Calculated properties

ReAlGe [I4mm], element: Ge / a learned potential, harmonic, on a structure that the potential relaxed and DFT didn't / wavenumber of the lowest-lying q = 0 optical phonon computed with an ML potential (negative for an unstable mode) 187 1/cm / highest Γ-point phonon frequency without LO-TO splitting (machine-learning potential) 396 1/cm / phonon ω_min over cell-doubling q (ML potential, < 0 if imaginary) 126 1/cm / imaginary soft-mode frequency from an ML potential (most negative value, 0 if none) 0 1/cm / maximum phonon frequency (machine-learning potential) 409 1/cm / mean phonon frequency ⟨ω⟩ (MLIP) 226 1/cm
Na4Be4AsP3 [P-6m2] / r2SCAN / magnetic moment 0.00 μB per atom
ordered ZnS0.5Te0.5 [P3m1], -1% biaxial strain in the (0001) plane / Stillinger-Weber (force field) / strain energy 3.274 meV atom⁻¹ / average in-plane normal stress (+ tensile, − compressive) -2.213 GPa
cesium tetrafluoroargentate(III) (CsAgF4) [I4/mcm] / r2SCANh / mean atomic volume 20.6 Å³ per atom
α-boron suboxide, -3% biaxial strain in the (0001) plane, other dimensions held / PET-OMAD-S (machine-learned potential) / strain energy 29.10 meV atom⁻¹ / average in-plane normal stress (+ tensile, − compressive) -22.87 GPa
thallium indium diselenide (TlInSe2) [P2/m] / r2SCAN+rVV10 / frequency of the lowest-lying optical mode 20 1/cm / highest zone-centre phonon wavenumber with the longitudinal-optical (LO) correction 195 1/cm
Li5V3Te7O30 [P1] / r2SCAN+U (remark: the magnetic order is undecided) / magnetic moment 0.04 μB per atom
Hf3N4 [R-3], no spin / PBE / mass per unit volume 7.92 g/cm³ / cohesive energy 7.10 eV per atom [observed: Hf3N4 (cubic (c-Hf3N4), I-43d): density 13.06 g/cm³]
Sn2SiO4 [Fd-3m] / PET-OMat-S (machine-learned potential) / mean atomic volume 14.3 Å³ per atom
Au3Cu4 [Imm2], -1% biaxial strain in the (001) plane / PBEsol (remark: doubtful) / average in-plane normal stress (+ tensile, − compressive) -1.477 GPa
Pt3Ir [P-6m2] / PBEsol / phonon contribution to the basal-plane electrical resistivity at 300 K 20.02 micro-ohm cm / phonon resistivity ρph parallel to c at T = 300 K 25.29 micro-ohm cm / total EPC strength λ 0.949 / electron MFP at 300 K 2.953 nm
Ti6Mn7H2 [C2/m] / PBEsol / mean atomic volume 11.4 Å³ per atom
RbLa2Br5 [I4/mcm] / r2SCAN+rVV10 / energy above the lowest-energy combination of other phases 46 meV atom⁻¹
SbAsP2 [Cm] / r2SCAN+rVV10 / mass per unit volume 4.59 g/cm³ / cohesive energy 3.15 eV per atom
ZrTaB4 [P6/mmm] / r2SCAN / modulus of rigidity 229 GPa / tensile modulus 539 GPa
FeCoAs [P-62m] / r2SCAN, from the Fermi surface / mean plasma frequency 1.09 eV
Li8Ni2Rh5B4 [Amm2] / r2SCAN / formation energy -0.34 eV per atom
Cs7Mn2Br11 [C2/m] / r2SCAN+rVV10 / mass per unit volume 4.40 g/cm³ / energy above the lowest-energy combination of other phases 62 meV atom⁻¹ / cohesive energy 3.21 eV per atom
Ba6HgSn3Ta2O18 [I4/m] / r2SCAN / mass per unit volume 7.71 g/cm³ / energy above the lowest-energy combination of other phases 31 meV atom⁻¹ / cohesive energy 5.64 eV per atom
Cu2SbAsS4 [P21/m] / r2SCAN / formation energy -0.27 eV per atom
delta-Al3Ni2 [P-3m1], +1% uniaxial strain along [0001] / EAM (force field) / strain energy 0.419 meV atom⁻¹ / uniaxial stress (+ tensile, − compressive) 0.835 GPa
Th2Ru2Sn [Cmmm], no spin / r2SCAN / K0 109 GPa
Be2(BO3)(OH)·H2O [P1] / r2SCAN, static, by perturbation theory / largest static nonlinear optical coefficient d for parallel polarisations 1.33 pm/V / powder average of the second-order non-linear coefficient d at zero frequency 0.65 pm/V
Au [Fm-3m] / r2SCAN / single-crystal elastic constant C44 26.17 GPa / unscreened plasma energy averaged over polarisation directions 9.143 eV / orientationally averaged ρλ figure of merit 8.507 10⁻¹⁶ Ω m² / Poisson's ratio (Hill) 0.443 / speed of sound (longitudinal, polycrystalline) 3.097 km s⁻¹ / transverse acoustic velocity vT in polycrystalline form 0.993 km s⁻¹ [observed: C44 42 GPa (cubic, single crystal, 296.5 K), plasma energy 9 eV (approximate, Drude plasma energy), Poisson's ratio 0.42, longitudinal speed of sound 3.24 km/s (293 K, hard-drawn), transverse speed of sound 1.2 km/s (approximate)]